First-principles data

1. Tb3InSe6 [No. 58]: HSE (remark: 4f levels left out) calculated minimum direct energy gap 1.37 eV, calculated band gap in the presence of spin-orbit coupling 1.31 eV
2. YSnF7 [No. 4]: HSE calculated minimum direct energy gap 7.50 eV, calculated band gap in the presence of spin-orbit coupling 7.50 eV, calculated smallest direct gap including spin–orbit coupling (SOC) 7.50 eV
3. Tl2PrPmS4 [No. 10]: HSE (remark: 4f levels left out) calculated minimum direct energy gap 2.24 eV, calculated band gap in the presence of spin-orbit coupling 2.10 eV, calculated smallest direct gap including spin–orbit coupling (SOC) 2.23 eV
4. LiBiIn2Cl6 [P21/c]: r2SCAN+rVV10 calculated minimum direct energy gap 3.29 eV, calculated band gap in the presence of spin-orbit coupling 2.16 eV
5. Cs2LiCl3 [No. 62]: PBE0 calculated minimum direct energy gap 7.07 eV, mass density 3.08 g/cm³, energy above the lowest-energy combination of other phases 10 meV atom⁻¹
6. MgZn2As2 [No. 164]: HSE calculated minimum direct energy gap 1.56 eV, calculated band gap in the presence of spin-orbit coupling 0.60 eV
7. Al2BN3 [P21]: r²SCAN calculated minimum direct energy gap 3.14 eV
8. Y2AgInTe4 [R3m]: HSE calculated minimum direct energy gap 1.55 eV
9. Ag3InGa2Se6 [I-4]: HSE calculated minimum direct energy gap 1.26 eV, calculated band gap in the presence of spin-orbit coupling 1.22 eV
10. CsInCl3 [No. 225]: HSEsol calculated minimum direct energy gap 2.85 eV, calculated band gap in the presence of spin-orbit coupling 2.17 eV, mass density 3.62 g/cm³, energy above the lowest-energy combination of other phases 25 meV atom⁻¹ [experimental value: CsInCl3 (charge-ordered distorted double perovskite, I4/m): optical gap = 2.9 eV (300 K, optical absorbance in diamond anvil cell)]
11. Ba2NdSbO6 [R-3]: GW (G0W0@r2SCAN) (remark: 4f levels left out) calculated minimum direct energy gap 6.39 eV, renormalisation factor Z at the valence-band maximum 0.77, Z factor at the conduction band edge 0.83, calculated band gap in the presence of spin-orbit coupling 6.33 eV, calculated smallest direct gap including spin–orbit coupling (SOC) 6.39 eV
12. Bi2MgIrO6 [No. 14]: HSE calculated minimum direct energy gap 1.08 eV